GeO2 [Fd-3m] by r2SCAN -> volume 10.9 A^3/atom; vs experiment: GeO2 (P42/mnm): volume = 9.22 Å³/atom (diffraction)
Ba3Ni4Ga4 [I-43m] by r2SCAN -> optical dielectric constant (real part, 633 nm) -1.0, imaginary part of the dielectric constant at a wavelength of 633 nm 19
MgGa2SiN4 [I-42m], electron carriers by HSE06 + spin-orbit coupling -> Seebeck coefficient α for a doping density of 1e+18/cm³ at 300 K -336 uV/K, Seebeck coefficient α for a doping density of 1e+19/cm³ at 300 K -154 uV/K, Seebeck coefficient α for a doping density of 1e+20/cm³ at 300 K -43 uV/K
chalcopyrite CdGeP2 [I-42d] by LDA -> formation energy from the elements -0.09 eV/atom; vs experiment: formation enthalpy = -97.2 kJ/mol, or -0.252 eV/atom